Calculations on MoTe2 (#12) with r2SCAN+rVV10 yield an energy above the convex hull of 17 meV per atom, a cohesive energy of the solid of 3.96 eV per atom, a D(E_F) of 0.24 per eV per atom, a bare linear specific-heat coefficient γ_b of 1.65 mJ/(mol K²), a ρ_calc of 7.41 g/cm3 and a SOC-corrected formation energy of -0.286 eV per atom. Measurements on MoTe2 (P21/m) find a formation enthalpy of -84 kJ/mol, or -0.2902 eV/atom (powder, 298.15 K, quoted from O'Hare and Hope). Measurements on MoTe2 (P63/mmc) find a cohesive energy of 4.05 eV per atom (heats of formation). Measurements on MoTe2 (hexagonal, P63/mmc) find a density of 7.7 g/cm³ (298 K).
Calculations on Sr3Fe2O7 (#139) with r2SCAN yield an energy above the convex hull of 0.0 meV per atom, a cohesive energy of the solid of 5.31 eV per atom, a D(E_F) of 0.12 per eV per atom, a bare linear specific-heat coefficient γ_b of 3.4 mJ/(mol K²) and a ρ_calc of 5.49 g/cm3.
With r2SCAN, we obtain for Ag6InAl2 (#15) an energy above the convex hull of 73 meV per atom, a cohesive energy of the solid of 2.97 eV per atom, a D(E_F) of 0.27 per eV per atom, a bare linear specific-heat coefficient γ_b of 5.76 mJ/(mol K²) and a ρ_calc of 8.63 g/cm3.
With r2SCAN+rVV10, we obtain for Ca2ScZrSb4 (#10) an energy above the convex hull of 25 meV per atom, a cohesive energy of the solid of 4.25 eV per atom, a D(E_F) of 0.27 per eV per atom, a bare linear specific-heat coefficient γ_b of 5.12 mJ/(mol K²), a ρ_calc of 5.19 g/cm3 and a SOC-corrected formation energy of -1.034 eV per atom.
With r2SCAN, we obtain for KNaZnP2O7 (#14) a phonon entropy S_ph(50 K) of 25 J/(mol K), a phonon entropy S_ph(100 K) of 78 J/(mol K), a phonon entropy S_ph(200 K) of 172 J/(mol K), a phonon entropy S_ph(298 K) of 247 J/(mol K), a phonon entropy S_ph(600 K) of 413 J/(mol K) and a phonon entropy S_ph(1000 K) of 552 J/(mol K).
Calculations on TiTaRh (#12) with r2SCAN yield an energy above the convex hull of 67 meV per atom, a cohesive energy of the solid of 6.52 eV per atom, a D(E_F) of 0.67 per eV per atom, a bare linear specific-heat coefficient γ_b of 4.77 mJ/(mol K²), a ρ_calc of 11.48 g/cm3 and a SOC-corrected formation energy of -0.502 eV per atom.
With PBEsol+DMFT, we obtain for the (100) surface of GdCo2B2C (I4/mmm) (3.5 Å film) a Sommerfeld coefficient γ of 16.650 mJ/(mol K²).
With PBEsol+DMFT, we obtain for YTi3 (#63) a Sommerfeld coefficient γ of 9.824 mJ/(mol K²).
With r2SCAN, we obtain for Co3Ni (#166) an energy above the convex hull of 36 meV per atom, a cohesive energy of the solid of 4.69 eV per atom, a D(E_F) of 0.81 per eV per atom, a bare linear specific-heat coefficient γ_b of 7.60 mJ/(mol K²) and a ρ_calc of 9.15 g/cm3.
With PBEsol+DMFT, we obtain for the (100) surface of Co5Pt2 (C2/m) (8.0 Å film) a Sommerfeld coefficient γ of 270.41 mJ/(mol K²).
Calculations on Ag6CdF12 (#148) with r2SCAN yield an energy above the convex hull of 38 meV per atom, a cohesive energy of the solid of 2.96 eV per atom, a D(E_F) of 0.37 per eV per atom, a bare linear specific-heat coefficient γ_b of 16.7 mJ/(mol K²) and a ρ_calc of 5.81 g/cm3.
Calculations on Sc5Te3 (#193) with r2SCAN yield a phonon entropy S_ph(50 K) of 28.0 J/(mol K), a phonon entropy S_ph(100 K) of 95.2 J/(mol K), a phonon entropy S_ph(200 K) of 204.8 J/(mol K), a phonon entropy S_ph(298 K) of 278.4 J/(mol K), a phonon entropy S_ph(600 K) of 414.4 J/(mol K) and a phonon entropy S_ph(1000 K) of 515.2 J/(mol K).
With r2SCAN, we obtain for La2Y3Rh2 (#12) an energy above the convex hull of 15 meV per atom, a cohesive energy of the solid of 5.00 eV per atom, a D(E_F) of 0.90 per eV per atom, a bare linear specific-heat coefficient γ_b of 14.91 mJ/(mol K²) and a ρ_calc of 6.30 g/cm3.
Calculations on Hf2VS6 (R-3) with PBEsol+DMFT yield a Sommerfeld coefficient γ of 46.341 mJ/(mol K²).
With r2SCAN, we obtain for Ta5RhPt4 (#123) an energy above the convex hull of 17 meV per atom, a cohesive energy of the solid of 7.45 eV per atom, a D(E_F) of 0.59 per eV per atom, a bare linear specific-heat coefficient γ_b of 13.8 mJ/(mol K²), a ρ_calc of 18.53 g/cm3 and a SOC-corrected formation energy of -0.650 eV per atom.
Calculations on ZnIn2CrO6 (#1) with r2SCAN+U yield a molar heat capacity at constant volume at 50 K of 29 J/(mol K), a molar heat capacity at constant volume at 100 K of 78 J/(mol K), a molar heat capacity at constant volume at 200 K of 154 J/(mol K), a molar heat capacity at constant volume at 298 K of 194 J/(mol K), a molar heat capacity at constant volume at 600 K of 233 J/(mol K) and a molar heat capacity at constant volume at 1000 K of 243 J/(mol K).
With r2SCAN, we obtain for HfZrMoRh (#99) an energy above the convex hull of 37 meV per atom, a cohesive energy of the solid of 6.28 eV per atom, a D(E_F) of 0.81 per eV per atom, a bare linear specific-heat coefficient γ_b of 7.64 mJ/(mol K²), a ρ_calc of 10.9 g/cm3 and a SOC-corrected formation energy of -0.501 eV per atom.
Calculations on Ti6GaP2 (P-62m) with r2SCAN yield an energy above the convex hull of 47 meV per atom, a cohesive energy of the solid of 5.08 eV per atom, a D(E_F) of 0.36 per eV per atom, a bare linear specific-heat coefficient γ_b of 7.56 mJ/(mol K²) and a ρ_calc of 5.04 g/cm3.
With r2SCAN, we obtain for FeCo2Zn (#123) an energy above the convex hull of 57 meV per atom, a cohesive energy of the solid of 3.98 eV per atom, a D(E_F) of 0.44 per eV per atom, a bare linear specific-heat coefficient γ_b of 4.16 mJ/(mol K²) and a ρ_calc of 8.58 g/cm3.
Calculations on glassy Si0.49Al0.17B0.17Ca0.17O1.66 with r2SCAN+rVV10 (remark: a learned potential made the glass) yield a S_vib(300 K) of 1.82 k_B per atom and a ZPVE of 100 meV per atom.
Calculations on GdIrBN (P4/nmm) with r2SCAN yield an energy above the convex hull of 0.0 meV per atom, a cohesive energy of the solid of 6.78 eV per atom, a D(E_F) of 0.13 per eV per atom, a bare linear specific-heat coefficient γ_b of 1.24 mJ/(mol K²), a ρ_calc of 11.81 g/cm3 and a SOC-corrected formation energy of -1.250 eV per atom.
Calculations on VIn2Ga2 (#69) with PBEsol+DMFT yield a Sommerfeld coefficient γ of 14.965 mJ/(mol K²).
With PBEsol+DMFT, we obtain for VSn4 (I-42m) (+2% uniaxial strain along [100]) a Sommerfeld coefficient γ of 15.195 mJ/(mol K²).
Calculations on Eu2Mn5Al12 (#166) with r2SCAN yield an energy above the convex hull of 19 meV per atom, a cohesive energy of the solid of 3.66 eV per atom, a D(E_F) of 0.46 per eV per atom, a bare linear specific-heat coefficient γ_b of 20.5 mJ/(mol K²) and a ρ_calc of 4.67 g/cm3.
Calculations on Ba8PtN2 (#15) with r2SCAN+rVV10 yield an energy above the convex hull of 71 meV per atom, a cohesive energy of the solid of 3.52 eV per atom, a D(E_F) of 0.54 per eV per atom, a bare linear specific-heat coefficient γ_b of 13.9 mJ/(mol K²), a ρ_calc of 4.03 g/cm3 and a SOC-corrected formation energy of -0.458 eV per atom.
With r2SCAN+rVV10, we obtain for glassy Al0.66La0.34O1.5 (remark: a learned potential made the glass) a S_vib(300 K) of 2.15 k_B per atom and a ZPVE of 77.0 meV per atom.
Calculations on Ni2Mn3O8 (#12) with r2SCAN+U, quasi-harmonic to first order, at constant pressure, with the electrons' part, if any yield a constant-pressure heat capacity C_p at 300 K calculated with r2SCAN+U of 233 J/(mol K).
With r2SCAN+rVV10, we obtain for C4H9NaO7 (#2) a phonon entropy S_ph(50 K) of 27 J/(mol K), a phonon entropy S_ph(100 K) of 84 J/(mol K), a phonon entropy S_ph(200 K) of 189 J/(mol K), a phonon entropy S_ph(298 K) of 275 J/(mol K), a phonon entropy S_ph(600 K) of 485 J/(mol K) and a phonon entropy S_ph(1000 K) of 680 J/(mol K).
Calculations on NbB3 (#15) with r2SCAN yield an energy above the convex hull of 94 meV per atom, a cohesive energy of the solid of 6.77 eV per atom, a D(E_F) of 0.21 per eV per atom, a bare linear specific-heat coefficient γ_b of 2.04 mJ/(mol K²) and a ρ_calc of 6.02 g/cm3.
With r2SCAN, we obtain for InNbO4 (#12) a molar heat capacity at constant volume at 50 K of 17.4 J/(mol K), a molar heat capacity at constant volume at 100 K of 49.8 J/(mol K), a molar heat capacity at constant volume at 200 K of 92.4 J/(mol K), a molar heat capacity at constant volume at 298 K of 114.0 J/(mol K), a molar heat capacity at constant volume at 600 K of 138.0 J/(mol K) and a molar heat capacity at constant volume at 1000 K of 145.2 J/(mol K).
Calculations on Sc3HfIr12 (P4/mmm) with r2SCAN yield an energy above the convex hull of 9 meV per atom, a cohesive energy of the solid of 7.20 eV per atom, a D(E_F) of 1.05 per eV per atom, a bare linear specific-heat coefficient γ_b of 39.5 mJ/(mol K²), a ρ_calc of 17.99 g/cm3 and a SOC-corrected formation energy of -0.696 eV per atom.
With r2SCAN+rVV10, we obtain for EuY2Te4 (#10) an energy above the convex hull of 10 meV per atom, a cohesive energy of the solid of 4.77 eV per atom, a D(E_F) of 0.16 per eV per atom, a bare linear specific-heat coefficient γ_b of 2.59 mJ/(mol K²), a ρ_calc of 5.66 g/cm3 and a SOC-corrected formation energy of -1.748 eV per atom.